DFT results

| formula | symmetry | theory | volume [Å³ per atom] | measured |
|---|---|---|---|---|
| orthorhombic SrCd2 | Imma | r2SCAN | 29.0 | volume = 28.46 Å³/atom (diffraction) |